DFT results

Task: estimate the r²SCAN+rVV10 result for Zn$_{2}$TeSe (P$\bar{4}$m2) (absolute temperature 300 K).
Answer: median mean free path of heat-carrying phonons 140 nm, median phonon group velocity (heat-carrying modes) 2.1 km/s and median relaxation time of heat-carrying phonons 66 ps

Q: What does r2SCAN give for α-lithium nitridoborate?
A: The E$_{form}$ is -0.96 eV atom⁻¹.
Measurements on it find a formation enthalpy of -534.5 kJ/mol (high-temperature oxide melt drop solution calorimetry).

Q: What does r²SCAN+rVV10 give for CdCN$_{3}$H$_{6}$I$_{3}$ (Cc)?
A: The Pugh's ductility index (B/G) is 2.68, the longitudinal sound velocity is 2.22 km/s, the transverse speed of sound is 1.11 km/s, the mean sound velocity v$_{m}$ is 1.24 km/s, the Debye temp. is 140 K and the minimum lattice thermal conductivity κ$_{min}$ is 0.35 W/mK.

Q: What does r2SCAN give for CdGa4P4S (R3m) (at 600 K)?
A: The median speed of heat-carrying phonons along the lowest-κ direction is 2.6 km/s and the median lifetime of heat-carrying phonons along the direction of lowest thermal conductivity is 39 ps.

Q: What does PBEsol + SOC give for WP2 (Cmc21)?
A: The energy of the highest-frequency phonon mode is 68 meV.

Task: estimate the PBEsol0 result for Li$_{6}$UO$_{6}$ (hexalithium uranate) (R$\bar{3}$m).
Answer: calculated widest DOS gap near the Fermi level E$_{F}$ 4.982 eV and calculated E$_{LUMO}$ − E$_{HOMO}$ 4.982 eV

Q: What does GW (G0W0 from r²SCAN) give for C$_{4}$H$_{3}$F$_{2}$N (Pbca)?
A: The calculated energy band gap is 6.19 eV.

Task: estimate the r²SCAN+rVV10 result for VP$_{2}$O$_{4}$Cl$_{7}$ (P$\bar{1}$).
Answer: average net Bader charge per V atom 2.21 e, average net Bader charge per P atom 3.38 e, average net Bader charge per O atom -1.25 e and average net Bader charge per Cl atom -0.56 e

Task: estimate the r²SCAN + SOC result for Rb$_{3}$BAs$_{2}$ (C2/c).
Answer: undoped electrical conductivity over relaxation time at 900 K 9.8e-05 ×10¹⁸ per Ω m s

Q: What does HSE06 give for a sulfur substitutional on oxygen in amorphous InO (atomic ratio In:O = 40:60) (⟨…⟩ over sites) (remark: this method failed its lab check; a learned potential made the glass; often metastable)?
A: The (2+/+) level relative to the valence band maximum is 2.54 eV and the (2+/+) level's depth below the conduction band minimum is -0.42 eV.

Q: What does r²SCAN + SOC give for CB electrons in rutile germania?
A: The S (900 K, doping 1e+18 cm⁻³) is -468 uV/K, the S (900 K, doping 1e+19 cm⁻³) is -274 uV/K and the S (900 K, doping 1e+20 cm⁻³) is -108 uV/K.

Q: What does r²SCAN + SOC give for CB electrons in GaSnSbO$_{6}$ (P$\bar{3}$1c)?
A: The S (900 K, doping 1e+18 cm⁻³) is -443 uV/K, the S (900 K, doping 1e+19 cm⁻³) is -250 uV/K and the S (900 K, doping 1e+20 cm⁻³) is -93 uV/K.

Q: What does LDA give for a PdAuSn$_{6}$Sb$_{2}$(100) slab (C2) (17.4 Å thick film)?
A: The electronic density of states near the Fermi level (within about 0.2 eV) is 0.406 states/eV per atom.

Task: estimate the r²SCAN+rVV10 result for C16H18Cs2N4O12V2 (P-1).
Answer: c$_{v}$ at 298 K 0.744 kJ/(kg K)

Task: estimate the r2SCAN result for a dilute P impurity in Ca$_{3}$Rh$_{8}$B$_{6}$ (Fmmm) (remark: it replaces B; with a chemical potential of -1.11 eV for the replaced atom).
Answer: heat of solution with respect to the pure elemental solute -1.70 eV

Task: estimate the r2SCAN result for LaPd$_{6}$Au$_{5}$ (Immm).
Answer: imaginary part of the interband dielectric function at 3 eV 13 and imaginary part of the interband dielectric function at 5 eV 6.7

Q: What does r2SCAN give for Y3NiRh (P21/m)?
A: The E$_{form}$ is -0.51 eV atom⁻¹.

Q: What does r²SCAN with HSE06's opening give for the amorphous-SiO$_{2}$/mostly crystalline HfO$_{2}$ interface with an oxide layer of Dy and Y in a 50:50 ratio (remark: a learned potential made the glass; 4f levels left out)?
A: The calculated band gap of the slab is 4.997 eV.

Q: What does r2SCAN give for Cu2SnS3 (Cc) (+1% uniaxial strain along [001])?
A: The lowest zone-center optical phonon frequency (negative if imaginary) is 58.32 cm⁻¹.

Task: estimate the r2SCAN result for Yb$_{2}$RhOsO$_{6}$ (C2/m).
Answer: total magnetic moment per atom 0.30 μB/atom

Q: What does r2SCAN give for Zr$_{5}$Sb$_{3}$As (P6$_{3}$/mcm)?
A: The unscreened Drude plasma frequency ħω_p is 3.24 eV, the smallest eigenvalue of the unscreened plasma frequency tensor is 2.90 eV, the lowest-energy plasmon is 18.12 eV, the Q$_{LSP}$ (−ε′/ε″) at 633 nm is 0.33, the solar absorptivity of the opaque material is 43 % and the visible light transmittance of a 10 nm film is 32 %.

Task: estimate the HSE06 + SOC result for CB electrons in Cs$_{2}$LiY(BH$_{4}$)$_{6}$ (Fm$\bar{3}$).
Answer: (PF/τ)_max (300 K) 24 ×10¹⁰ W/(m K² s), (PF/τ)_max (600 K) 42 ×10¹⁰ W/(m K² s) and (PF/τ)_max (900 K) 49 ×10¹⁰ W/(m K² s)

Q: What does HSE06 give for Na$_{2}$NpTeO$_{7}$ (Ama2)?
A: The calculated energy band gap is 3.48 eV.

Task: estimate the r2SCAN result for Zr3CoGa5 (P-62m).
Answer: magnitude of C$_{Q}$(Co) 15.1 MHz and highest-frequency Co NQR line 3.23 MHz